Computed values

At the r2SCAN shifted to the HSE06 gap level, CaPdP2O7 (Imma) shows a theoretical absorption onset relative to the band gap of 2.27 eV, a photon energy at which the direct absorption coefficient reaches 10 μm⁻¹ of 5.12 eV, a direct optical absorption coefficient α at λ = 589 nm of 0.00 per μm and an ideal PCE at 0.5 μm absorber thickness (direct transitions only) of 0.6 %. At the MACE-MPA-0 (machine-learned potential) level, Ti3VAl2N2 (No. 164) (P-3m1 atomic arrangement with 17% mixed pairs) shows a bulk modulus B of 173 GPa. In experiments on Zn3In2S6 (P3m1), a = 3.87, c = 18.9 Å (X-ray diffraction). According to r²SCAN, Zn3In2S6 (No. 156) has an a-axis length of 3.877 angstrom and a c-axis lattice parameter of 18.250 angstrom. At the r2SCAN+rVV10 level, YB (Cmcm) shows a perceptual lightness L* of 73, a CIELAB a* of 0.00, a color parameter b* of 9 and a CIELAB chroma C* of 9. According to r2SCAN and PBEsol+U, stannite Cu2CoSiS4 (remark: signs depend on the cell's orientation) has a piezo coefficient d14 of 4.1 pC/N and a piezo coefficient d36 of -0.1 pC/N. When unstrained CuCNS (beta, hexagonal (rhombohedral), R3m) is measured, the band gap is 3.6 eV (powder, UV-visible absorption). At the HSE level, β-CuCNS (No. 160) (-0.8% [11-20] uniaxial strain) shows a theoretical band gap of 3.56 eV. At the r²SCAN level, Mn3NiAs4 (No. 10) (remark: metallic, and in good metals electrons carry most of the heat) shows a Θ_D of 323 K and an amorphous limit of the lattice thermal conductivity of 0.79 W/m·K. According to GGA-PBEsol, Ba2InSn3 (No. 8) has a density of 6.442 g/cm³, a nearest-neighbor distance averaged over all atoms of 3.190 angstrom, an a-axis length of 12.51 angstrom, a cell parameter along the b axis of 4.930 angstrom, a c-axis lattice parameter of 7.953 angstrom and a ∠(a, c) of the conventional cell of 128.4 °.